Within r²SCAN, CaCu2SnS4 (space group I-42m) is found to have a modulus of rigidity of 14.5 GPa, a Young's modulus (Y) of 40.5 GPa, a Poisson coefficient of 0.39, a mass per unit volume of 3.87 g/cm^3, a hydrostatic bulk modulus of 60.6 GPa and a universal elastic anisotropy index of 0.93. MgCoCrS4 (space group Imma, #74) was studied in r²SCAN, where its modulus of rigidity equals 39.2 GPa, its Young's modulus (Y) equals 103 GPa, its Poisson coefficient equals 0.32, its mass per unit volume equals 3.53 g/cm^3, its hydrostatic bulk modulus equals 95.2 GPa and its universal elastic anisotropy index equals 0.71. rhabdophane-type NdPO4 was studied in r²SCAN, where its modulus of rigidity equals 54.5 GPa, its Young's modulus (Y) equals 139 GPa, its Poisson coefficient equals 0.28, its mass per unit volume equals 4.26 g/cm^3, its hydrostatic bulk modulus equals 105 GPa and its universal elastic anisotropy index equals 0.35. In the lab, NdPO4 (P21/c) shows a shear modulus of 63 GPa (polycrystal), a Young's modulus of 164 GPa (polycrystal) and a bulk modulus of 127 GPa (polycrystal). In the lab, NdPO4 (monazite, P21/c) shows a density of 5.43 g/cm³ (natural mineral, calculated from cell). KIrZnH6 (space group P312, #149) was studied in r²SCAN, where its modulus of rigidity equals 15.7 GPa, its Young's modulus (Y) equals 41.7 GPa, its Poisson coefficient equals 0.33, its mass per unit volume equals 4.68 g/cm^3, its hydrostatic bulk modulus equals 37.1 GPa and its universal elastic anisotropy index equals 2.6. Within r²SCAN, Y2Ag (space group Cmcm, #63) is found to have a modulus of rigidity of 29.9 GPa, a Young's modulus (Y) of 76.2 GPa, a Poisson coefficient of 0.27, a mass per unit volume of 5.90 g/cm^3, a hydrostatic bulk modulus of 56.1 GPa and a universal elastic anisotropy index of 0.12. Within r²SCAN, CaAu4Zn2Ga (space group R-3m, #166) is found to have a modulus of rigidity of 13.4 GPa, a Young's modulus (Y) of 38.0 GPa, a Poisson coefficient of 0.42, a mass per unit volume of 11.4 g/cm^3, a hydrostatic bulk modulus of 71.3 GPa and a universal elastic anisotropy index of 4.9. LaRhIr (space group Imma, #74) was studied in r²SCAN, where its modulus of rigidity equals 56.1 GPa, its Young's modulus (Y) equals 151 GPa, its Poisson coefficient equals 0.35, its mass per unit volume equals 12.7 g/cm^3, its hydrostatic bulk modulus equals 166 GPa and its universal elastic anisotropy index equals 0.40. Within r²SCAN, Li5AuTa2Te8 (space group P-42m, #111) is found to have a modulus of rigidity of 5 GPa and a Young's modulus (Y) of 12 GPa. Within r²SCAN, Ti3SnC (space group Cmcm, #63) is found to have a modulus of rigidity of 86.5 GPa, a Young's modulus (Y) of 215 GPa, a Poisson coefficient of 0.24, a mass per unit volume of 5.91 g/cm^3, a hydrostatic bulk modulus of 136 GPa and a universal elastic anisotropy index of 0.51. Within r²SCAN, La4IrAg (space group F-43m, #216) is found to have a modulus of rigidity of 6.0 GPa, a Young's modulus (Y) of 17.2 GPa, a Poisson coefficient of 0.44, a mass per unit volume of 7.98 g/cm^3, a hydrostatic bulk modulus of 51.2 GPa and a universal elastic anisotropy index of 9.7. C14H18CuN4O14 (space group P-1, #2) was studied in r²SCAN+rVV10, where its modulus of rigidity equals 5.9 GPa, its Young's modulus (Y) equals 15.8 GPa, its Poisson coefficient equals 0.34, its mass per unit volume equals 1.88 g/cm^3, its hydrostatic bulk modulus equals 10.6 GPa and its universal elastic anisotropy index equals 11. Within r²SCAN, ordered Nb3In0.5Al0.5 (space group Pm-3, #200) is found to have a modulus of rigidity of 37.4 GPa, a Young's modulus (Y) of 104 GPa, a Poisson coefficient of 0.39, a mass per unit volume of 8.04 g/cm^3, a hydrostatic bulk modulus of 163 GPa and a universal elastic anisotropy index of 2.3. Within r²SCAN, MgZrPd2Al2 (space group P-3m1, #164) is found to have a modulus of rigidity of 48.0 GPa, a Young's modulus (Y) of 127 GPa, a Poisson coefficient of 0.32, a mass per unit volume of 6.27 g/cm^3, a hydrostatic bulk modulus of 116 GPa and a universal elastic anisotropy index of 0.36. Ba3SrAu (space group Cm, #8) was studied in r²SCAN, where its modulus of rigidity equals 6.7 GPa, its Young's modulus (Y) equals 17.0 GPa, its Poisson coefficient equals 0.27, its mass per unit volume equals 4.53 g/cm^3, its hydrostatic bulk modulus equals 12.0 GPa and its universal elastic anisotropy index equals 0.42. MgZr3NiIr2Al2 (space group Amm2, #38) was studied in r²SCAN, where its modulus of rigidity equals 58.1 GPa, its Young's modulus (Y) equals 154 GPa, its Poisson coefficient equals 0.33, its mass per unit volume equals 8.51 g/cm^3, its hydrostatic bulk modulus equals 148 GPa and its universal elastic anisotropy index equals 1.4. GdPdSn (space group Pnma, #62) was studied in r²SCAN, where its modulus of rigidity equals 38.8 GPa, its Young's modulus (Y) equals 103 GPa, its Poisson coefficient equals 0.32, its mass per unit volume equals 9.42 g/cm^3, its hydrostatic bulk modulus equals 95.3 GPa and its universal elastic anisotropy index equals 0.25.